intermetallic Ti₃IrPdIn₃ (P6̄, No. 174) was studied in DFT-r2SCAN, where its E_above_hull equals 12 meV/atom, its cohesive energy Ec equals 4.59 eV atom⁻¹, its total DOS at the Fermi energy equals 0.54 per eV per atom, its γ_band equals 10.16 mJ/(mol K²), its mass density equals 9.11 g/cm^3 and its ΔHf (incl. SOC) equals -0.536 eV atom⁻¹.

Ba6Bi2NSe (P21/c) was studied in r²SCAN+rVV10, where its E_above_hull equals 102 meV/atom, its cohesive energy Ec equals 3.82 eV atom⁻¹, its total DOS at the Fermi energy equals 0.51 per eV per atom, its γ_band equals 12.0 mJ/(mol K²), its mass density equals 5.73 g/cm^3 and its ΔHf (incl. SOC) equals -1.222 eV atom⁻¹.

Within DFT-r2SCAN, strontium calcium vanadium oxide (SrCa₂V₂O₈) (R3̄, No. 148) is found to have a constant-volume heat capacity at 50 K of 46 J/(mol K), a constant-volume heat capacity at 100 K of 117 J/(mol K), a constant-volume heat capacity at 200 K of 203 J/(mol K), a constant-volume heat capacity at 298 K of 246 J/(mol K), a constant-volume heat capacity at 600 K of 298 J/(mol K) and a constant-volume heat capacity at 1000 K of 313 J/(mol K).

barium palladium scandium selenide (BaPdScSe₃) (P2₁/m, No. 11) was studied in r²SCAN+rVV10, where its E_above_hull equals 59 meV/atom, its cohesive energy Ec equals 4.83 eV atom⁻¹, its total DOS at the Fermi energy equals 0.44 per eV per atom, its γ_band equals 6.18 mJ/(mol K²) and its mass density equals 5.81 g/cm^3.

ordered ScSb₀.₂As₀.₈ (I4/m, No. 87) was studied in DFT-r2SCAN, where its E_above_hull equals 28 meV/atom, its cohesive energy Ec equals 4.89 eV atom⁻¹, its total DOS at the Fermi energy equals 0.12 per eV per atom, its γ_band equals 0.56 mJ/(mol K²), its mass density equals 4.99 g/cm^3 and its ΔHf (incl. SOC) equals -1.472 eV atom⁻¹.

zirconium copper oxide (Zr₃Cu₃O) (Fd3̄m, No. 227) was studied in DFT-r2SCAN, where its E_above_hull equals 52 meV/atom, its cohesive energy Ec equals 5.43 eV atom⁻¹, its total DOS at the Fermi energy equals 0.74 per eV per atom, its γ_band equals 12.32 mJ/(mol K²) and its mass density equals 7.71 g/cm^3.

intermetallic PdPt₅ (Cmmm, No. 65) was studied in DFT-r2SCAN, where its E_above_hull equals 16 meV/atom, its cohesive energy Ec equals 5.42 eV atom⁻¹, its total DOS at the Fermi energy equals 1.18 per eV per atom, its γ_band equals 16.68 mJ/(mol K²), its mass density equals 19.43 g/cm^3 and its ΔHf (incl. SOC) equals 0.005 eV atom⁻¹.

Within PBEsol+DMFT, MnB4 (Pnnm) (+2.25% uniaxial strain along [100], other dimensions held) is found to have an electronic heat capacity coefficient of 8.330 mJ/(mol K²).

Within r²SCAN+rVV10, amorphous Ga29Ge13Se58 (remark: a learned potential made the glass) is found to have a S_vib(300 K) of 4.62 k_B per atom and a zero point energy EZP of 28.0 meV/atom.

In experiments on unstrained MoB (phase not stated), the Sommerfeld coefficient is 2.32 mJ/(mol K²). β-MoB (Cmcm) (+3.6% biaxial strain in the (100) plane, other dimensions held) was studied in PBEsol+DMFT, where its electronic heat capacity coefficient equals 2.740 mJ/(mol K²).

Within r²SCAN+rVV10, MoWTeSe₂S (P3m1, No. 156) is found to have an E_above_hull of 80 meV/atom, a cohesive energy Ec of 4.80 eV atom⁻¹, a total DOS at the Fermi energy of 0.05 per eV per atom, a γ_band of 0.78 mJ/(mol K²), a mass density of 7.83 g/cm^3 and a ΔHf (incl. SOC) of -0.553 eV atom⁻¹.

NbV2Ir (Ama2) was studied in DFT-r2SCAN, where its E_above_hull equals 55 meV/atom, its cohesive energy Ec equals 6.21 eV atom⁻¹, its total DOS at the Fermi energy equals 0.52 per eV per atom, its γ_band equals 4.96 mJ/(mol K²), its mass density equals 10.91 g/cm^3 and its ΔHf (incl. SOC) equals -0.493 eV atom⁻¹.

Mg2STe (P3m1) was studied in DFT-PBEsol, where its frequency of the lowest Γ-point optical mode (negative values denote imaginary frequencies) equals 60.10 1/cm, its linear CTE α_avg (300 K) equals 4.616 10⁻⁶/K, its α⊥c(300 K) equals 8.330 10⁻⁶/K, its CTE ∥ c at 300 K equals -2.811 10⁻⁶/K, its average Grüneisen parameter at 300 K equals 0.438 and its heat capacity at constant pressure (300 K) equals 91.64 J/(mol K).

Within DFT-r2SCAN, HgAsO₃ (P3̄1m, No. 162) is found to have a constant-volume heat capacity at 50 K of 24.0 J/(mol K), a constant-volume heat capacity at 100 K of 41.0 J/(mol K), a constant-volume heat capacity at 200 K of 71.5 J/(mol K), a constant-volume heat capacity at 298 K of 91.5 J/(mol K), a constant-volume heat capacity at 600 K of 114.0 J/(mol K) and a constant-volume heat capacity at 1000 K of 120.5 J/(mol K).

Within DFT-r2SCAN, PbAs2O6 (P-31m) is found to have a S_vib at 50 K of 18.0 J/(mol K), a S_vib at 100 K of 49.5 J/(mol K), a S_vib at 200 K of 111.6 J/(mol K), a S_vib at 298 K of 167.4 J/(mol K), a S_vib at 600 K of 297.0 J/(mol K) and a S_vib at 1000 K of 404.1 J/(mol K).

In experiments on La2Pd2O5 (P42/m), the volume is 14.05 Å³/atom (diffraction) and the density is 7.555 g/cm³ (powder, X-ray). lanthanum palladium oxide (La₂Pd₂O₅) (P4₂/m, No. 84) was studied in DFT-r2SCAN, where its V(300 K) equals 14.23 Å³ per atom, its ρ(300 K) equals 7.40 g/cm^3, its bulk modulus K0 in the static approximation equals 143 GPa, its bulk modulus (0 K) equals 139 GPa, its bulk modulus (300 K) equals 136 GPa and its Cp at 300 K equals 186.3 J/(mol K).

Within DFT-r2SCAN, lanthanum iron hafnium nitride (LaFeHf₂N₄) (Cmcm, No. 63) is found to have an E_above_hull of 85 meV/atom, a cohesive energy Ec of 6.56 eV atom⁻¹, a total DOS at the Fermi energy of 0.18 per eV per atom, a γ_band of 3.36 mJ/(mol K²), a mass density of 9.96 g/cm^3 and a ΔHf (incl. SOC) of -1.501 eV atom⁻¹.

FeCoAs (P-62m) was studied in DFT-r2SCAN, where its constant-volume heat capacity at 50 K equals 15.9 J/(mol K), its constant-volume heat capacity at 100 K equals 42.0 J/(mol K), its constant-volume heat capacity at 200 K equals 63.3 J/(mol K), its constant-volume heat capacity at 298 K equals 69.3 J/(mol K), its constant-volume heat capacity at 600 K equals 73.5 J/(mol K) and its constant-volume heat capacity at 1000 K equals 74.4 J/(mol K).

niobium molybdenum cobalt silicide (NbMo₃Co₄Si₄) (Cm, No. 8) was studied in r²SCAN, harmonic, at constant volume, where its CV(298 K) from r2SCAN harmonic phonons equals 259 J/(mol K).

Within PBEsol+DMFT, hafnium niobium vanadium nitride (Hf₂NbVN₂) (Pm, No. 6) is found to have an electronic heat capacity coefficient of 6.006 mJ/(mol K²).

Within DFT-r2SCAN, CuZnF6 (R-3) is found to have a S_vib at 50 K of 12.0 J/(mol K), a S_vib at 100 K of 48.0 J/(mol K), a S_vib at 200 K of 125.6 J/(mol K), a S_vib at 298 K of 188.0 J/(mol K), a S_vib at 600 K of 315.2 J/(mol K) and a S_vib at 1000 K of 414.4 J/(mol K).

Within PBEsol+DMFT, delta-Ni₂Al₃ (+1.5% shear strain between [1-100] and [0001]) is found to have an electronic heat capacity coefficient of 3.365 mJ/(mol K²).

La₆CBi₂ (Fm3̄m, No. 225) was studied in r²SCAN+rVV10, where its E_above_hull equals 74 meV/atom, its cohesive energy Ec equals 4.86 eV atom⁻¹, its total DOS at the Fermi energy equals 0.91 per eV per atom, its γ_band equals 19.35 mJ/(mol K²), its mass density equals 7.85 g/cm^3 and its ΔHf (incl. SOC) equals -0.600 eV atom⁻¹.

yttrium ruthenium iridium boride (YRu₂IrB) (P4/mmm, No. 123) was studied in DFT-r2SCAN, where its E_above_hull equals 79 meV/atom, its cohesive energy Ec equals 6.50 eV atom⁻¹, its total DOS at the Fermi energy equals 0.54 per eV per atom, its γ_band equals 6.35 mJ/(mol K²), its mass density equals 11.23 g/cm^3 and its ΔHf (incl. SOC) equals -0.485 eV atom⁻¹.